| Formula | Space group | System | Method | Remark | Result | measured |
|---|---|---|---|---|---|---|
| ScAu₂Ga₄ | R-3m, No. 166 | - | DFT (PBEsol) | - | density of states N(E) averaged over approximately E_F ± 0.2 eV 0.294 states/eV per atom; G_VRH 27.80 GPa; modulus of elasticity (Hill average) 76.48 GPa; stiffness matrix element C11 153.9 GPa; stiffness matrix element C12 74.32 GPa; stiffness matrix element C13 81.86 GPa | - |
| RhPdAs | P-62m, No. 189 | (10-10) slab, film 11.1 angstroms in thickness | HSE06 hybrid DFT | doubtful: it includes the strain energy of another functional's geometry | γ_surf 1.50 J/m^2 | - |
| TiAgIn₂ | P4/mmm, No. 123 | - | r2SCAN meta-GGA | - | titanium electric field gradient (V_zz) -0.46 ×10²¹ V/m²; titanium electric field gradient (EFG) asymmetry parameter 0.00; magnitude of C_Q(Ti) 2.76 MHz; frequency of the uppermost Ti NQR line 0.590 MHz; silver electric field gradient (V_zz) 6.15 ×10²¹ V/m²; silver electric field gradient (EFG) asymmetry parameter 0.00 | - |
| Zn3Sc2N4 | P-3m1 | - | r2SCAN meta-GGA | - | theoretical band gap 0.23 eV | - |
| SrZnO2 | R-3m | +2.4% biaxial strain in the (0001) plane | DFT (PBEsol) | - | theoretical lowest direct band-gap energy E_dir 2.995 eV | SrZnO2 (Pnma): band gap 3.95 eV (nanostructure, optical absorption edge) |
| Na₄Si₂Se₅ | P-1, No. 2 | - | r2SCAN meta-GGA | - | formation enthalpy -1.06 eV atom⁻¹ | - |
| YCoNiP₂ | I-4m2, No. 119 | - | r2SCAN meta-GGA | - | yttrium 4d density of states at the Fermi energy per eV per yttrium atom 0.19; cobalt 3d density of states at the Fermi energy per eV per cobalt atom 0.79; nickel 3d density of states at the Fermi energy per eV per nickel atom 0.48; phosphorus 3p density of states at the Fermi energy per eV per phosphorus atom 0.12 | - |
| Be₆SiO₈ | P-42m, No. 111 | - | r2SCAN meta-GGA | - | V/N 7.5 Å³ per atom | - |